Simulation summary

Compound	Space group	Case	Theory	Result	lab value
Tl3SbS4	I-43m	-	HSEsol	calculated direct gap E_g^dir 1.99 eV; theoretical density 6.39 g/cm^3; formation energy with respect to competing phases 30 meV/atom	Tl3SbS4 (P1): density 6.45 g/cm³ (X-ray density, X-ray diffraction)
scheelite-type HfGeO₄	-	-	hybrid DFT (HSE06)	calculated bandgap energy 6.2 eV	-
InP	-	uniaxially strained by +2.4% along [110]	PBE+D3	average electron effective mass 0.05 m0	unstrained InP (F-43m): electron mass 0.08 m_e (300 K)
tetragonal Ni₂(AsO₄)Cl	I4₁/amd, #141	-	r²SCAN+U	maximum altermagnetic spin splitting 0.30 eV; mean altermagnetic band splitting 0.050 eV; energy by which the lowest altermagnetic ordering is favored over its best non-AM competitor 2.7 meV per magnetic atom	-
SrSnSeS	I-4m2	-	vdW-DF3-opt2	formation energy -1.3 eV atom⁻¹	-
orthorhombic EuWB₄	Cmmm, #65	-	DFT (r2SCAN)	magnetic moment per atom 1.0 μ_B/atom	-
HfZrNi2Si2	P21/m	no spin	DFT (PBE)	calculated bandgap energy 0.0 eV	-
tetragonal ScTiN₂	P4/nmm, #129	superlattice period 2 + 2	DFT (PBEsol)	V/N 10 Å³ per atom	-
orthorhombic NaSbTe₂	Fdd2, #43	-	hybrid DFT (HSE06)	calculated bandgap energy 1.2 eV	NaSbTe2 (alloy, Fm-3m): band gap 0.47 eV
Si: silicon with 2 C, 1 Ge and 1 H added, and 1 Si removed, in charge state −1, structure 99f99c	-	-	PBEsol	net change in energy since the start 0.85 eV	-
Mo	-	-	MS2	V/N 15 Å³ per atom	volume 15.57 Å³/atom (diffraction)
hexagonal YSi₂	-	Ga_Si defect, on 1 of 16 sublattice sites	DFT (PBEsol)	DOS within ~0.4 eV of E_F 0.506 states/eV per atom	-
trigonal ScGe₂SbS₅	P3m1, #156	-	hybrid DFT (HSE06)	calculated bandgap energy 1.0 eV	-
LiNbO3-type LiTaO₃	-	-	r²SCAN, of the electrons alone, at long wavelengths	real part of the refractive index 2.151; linear birefringence 0.009	refractive index 2.18, size of the birefringence 0.006 (single crystal, at 589 nm)
tetragonal PbTiO₂S	P4/mmm, #123	fixed CaTiO₂S cell	DFT (PBE)	calculated bandgap energy 0.0 eV	-
KCdCl3	R-3m	-	vdW-DF3-opt2	calculated bandgap energy 3.0 eV	-